First-principles data

Q: What does r²SCAN give for orthorhombic GaPdCa (space group Pbcm, no. 57)?
A: The real permittivity ε′ at 633 nm is -8.9 and the imaginary part of the dielectric function at 633 nm is 18.

Task: estimate the HSE06 result for trigonal AlMgYGe₂ (space group P3m1, no. 156).
Answer: calculated band gap E_g 0.00 eV

Q: What does AM05 give for tetragonal ScSbO₄ (space group I4₁/a, no. 88) (remark: doubtful)?
A: The harmonic mean of the directional hole effective masses is 2.877 m_0.

Q: What does r2SCAN + spin-orbit coupling give for conduction-band electrons in kotoite-type cadmium orthoborate?
A: The maximum PF/τ at 600 K is 7.1 ×10¹⁰ W/(m K² s) and the maximum PF/τ at 900 K is 13 ×10¹⁰ W/(m K² s).

Q: What does r2SCAN+rVV10 give for hexagonal GeSb4Te7 (space group P-3m1)?
A: The B/G is 1.48, the v_l is 3.17 km/s, the shear wave velocity is 1.89 km/s, the v_m is 2.09 km/s, the Debye temperature θ_D is 197 K and the minimum lattice thermal conductivity is 0.39 W/m·K.
In the lab, it shows a Debye temperature of 187.5 K (trigonal layered 147 phase, single crystal, calorimetric, heat capacity).

Task: estimate the r2SCAN+rVV10 result for NaCl-type NdSb (100) on a cubic SrTiO₃ (100) substrate.
Answer: minimum distance across the interface d_min 2.45 angstrom and interface dipole potential -0.10 eV

Q: What does r²SCAN give for orthorhombic Ga₃Rh₂Ca (space group Cmcm, no. 63)?
A: The Ca-3d N(E_F) per eV per Ca atom is 0.40, the Rh-4d N(E_F) per eV per Rh atom is 0.43, the Ga-4s N(E_F) per eV per Ga atom is 0.035 and the Ga-4p N(E_F) per eV per Ga atom is 0.33.

Task: estimate the r²SCAN result for tetragonal Tl₂ZnCdLa₂Sr₂ (space group P4̄m2, no. 115).
Answer: E_f -0.43 eV/atom